DFT results

HSE06 run on C14H14CoN2O8 [P-1] finished: theoretical 1L band gap = 2.62 eV
HSE06 + spin-orbit coupling run on aluminum arsenide/ZnxCd1−xS (x = 0.4375) interface, coherently strained to (110)-oriented Ge (remark: this method failed a lab check: barrier for electrons) finished: conduction band lineup (Zn0.4375Cd0.5625S measured from AlAs) = -0.598 eV
HSE06 run on Na2AgCl3 [Immm], +2% biaxial strain in the (001) plane finished: length of lattice vector a = 4.081 Å, b = 5.743 Å, unit cell dimension c = 11.71 Å, theoretical density = 3.148 g/cm^3, ⟨d_NN⟩ = 2.812 Å, shortest Cl–neighbor distance in the first coordination shell = 2.809 Å
r2SCAN run on Zr2PdCu3In2 [P-4m2] finished: D(E_F) = 0.24 per eV per atom
HSE06 + spin-orbit coupling run on Y3In3ZrSe8 [R-3m] finished: intrinsic Seebeck coefficient along the a axis at 300 K = -23 μV K⁻¹, intrinsic Seebeck coefficient along the a axis at 600 K = -16 μV K⁻¹, intrinsic Seebeck coefficient along the a axis at 900 K = -6 μV K⁻¹, undoped c-axis Seebeck coefficient at 300 K = 891 μV K⁻¹, undoped c-axis Seebeck coefficient at 600 K = 503 μV K⁻¹, undoped c-axis Seebeck coefficient at 900 K = 372 μV K⁻¹
r2SCAN, with independent particles run on Sr2Rh3Sb [R-3m] finished: extinction coefficient κ of the film at a wavelength of 193 nm = 1.45, Re(ñ) of the film at 193 nm = 1.45, film thickness required to reach an optical density of 3 at 193 nm = 75 nm
HSE06 run on SnNb2O6 [C2/c], (001) face, O termination above O and O, from the bulk band edges finished: conduction band minimum below the vacuum level = 4.3 eV
r2SCAN run on Zn4InGa [F-43m] finished: PDOS(E_F) of zinc 3d orbitals per eV per atom of Zn = 0.010, PDOS(E_F) of indium 5s orbitals per eV per atom of In = 0.15, PDOS(E_F) of indium 5p orbitals per eV per atom of In = 0.30, PDOS(E_F) of gallium 4s orbitals per eV per atom of Ga = 0.12, PDOS(E_F) of gallium 4p orbitals per eV per atom of Ga = 0.37
HSE06 run on BaMg2O3 [Cmc21] finished: formation enthalpy = -2.6 eV atom⁻¹
r2SCAN run on K4PbU3O12 [Im-3m] finished: elastic tensor component C11 = 222 GPa, elastic tensor component C12 = 45.8 GPa, elastic tensor component C44 = 26.7 GPa
r2SCAN run on chalcopyrite CuBSe2 [I-42d], at 12 GPa finished: m_h* (harmonic average over directions) = 0.360 m_e
PBEsol run on NpCl3 [P63/m], +1.5% uniaxial strain along [0001] finished: V/N = 24 Å³ per atom; vs experiment: unstrained NpCl3 (P63/m): volume 25.36 Å³/atom (diffraction)